formula; space group; system; method; result; expt.
NaZnPO₄; No. 14; O self-interstitial; r2SCAN with HSE06 band edges; "zero-phonon line for electron capture in charge state -1 1.56 eV; lattice relaxation energy for electron capture by the -1 charge state 1.72 eV; avg. phonon energy (e⁻ capture at q = -1) 70 meV; Huang–Rhys factor (lower bound) for electron capture in the -1 charge state 24.5; classical barrier height E_b for radiationless electron capture at defect charge -1 0.00 eV"; -
AgVO₃; No. 167; -; PBEsol+DMFT; "largest paramagnetic-state d-shell local moment at long times 0.065 μB; largest instantaneous d-shell moment m_inst 1.472 μB; quasiparticle mass enhancement 1/Z 1.078"; -
Na₂HgI₄; No. 227; -; r2SCAN+rVV10; "average Bader volume of Na 9.9 Å^3; average Bader volume of Hg 28.1 Å^3; average Bader volume of I 52.7 Å^3"; -
KTaN2; I-42d; neutral O interstitial, 32-atom cell; RS-DDH; "theoretical largest gap near E_F 4.099 eV; theoretical HOMO-LUMO energy gap ΔE_HL 4.099 eV"; undoped KTaN2 (Pbca): band gap 2.5 eV (powder, diffuse reflectance)
C₁₀H₆N₂O₂; No. 2; -; r2SCAN+rVV10; ΔH_f 0.0 eV/atom; -
cubic BaSnO₃; No. 221; -; SCAN; cell volume per atom 14 A^3/atom; volume 13.87 Å³/atom (diffraction)
ZnO; -; Zn-site Mo; HSE; "avg. phonon energy (e⁻ capture at q = +3) 80 meV; classical barrier height E_b for radiationless electron capture at defect charge +3 0.08 eV"; -
monazite-type SrSeO₄; -; at 300 K; r²SCAN; "lattice contribution to the thermal conductivity parallel to a 1.7 W m⁻¹ K⁻¹; LTC along the b-axis 1.5 W m⁻¹ K⁻¹; κ_lat (c axis) 1.6 W m⁻¹ K⁻¹"; -
MAX-phase Zr₂InN; -; at 300 K; r²SCAN; "heat-carrier mean free path (median) 27 nm; median velocity of the phonons responsible for heat conduction 2.3 km s⁻¹; median relaxation time of heat-carrying phonons 11 ps"; -
IrRh8; I4/mmm; neutral Ir-on-Rh antisite (next to 2 Ir and 10 Rh), 27-atom cell; HSE; electronic DOS in a window of about ±0.4 eV centered on the Fermi energy 0.911 states/eV per atom; -
TmIr3B2; P6/mmm; (10-10) surface, ending in TmIr over B and, on the other side, ending in B over 2 Ir; r²SCAN; "average surface energy 2.30 J m⁻²; average isotropic surface stress (positive = tensile) 1.2 N/m"; -
Na3TlF6; R-3; -; HSE; "theoretical E_g^dir 5.64 eV; theoretical E_gap with SO coupling 5.57 eV; theoretical min. direct gap (incl. SOC) 5.61 eV"; -
Al3Ge; Pm-3m; -; r2SCAN with the coupling to phonons; electronic heat capacity coefficient calculated with r2SCAN, after any correction for spin-orbit interaction 7.35 mJ/(mol K²); -
K₄NaLi₃S₂Se₂; No. 42; -; r²SCAN; static ε_r 8; -
CuPSe₄; No. 15; -; r2SCAN and r2SCAN+rVV10; "high-frequency dielectric constant 9.03; ε_ion 2.42; RI 3.00; birefringence Δn 1.054; R (below E_g) 0.251; α_e 28.1 Å³ per formula unit"; -
LaScW₂C₃; No. 8; -; r²SCAN; "Sc NQCC (absolute value) 8.65 MHz; highest zero-field quadrupole resonance frequency of the Sc nuclei 1.85 MHz"; -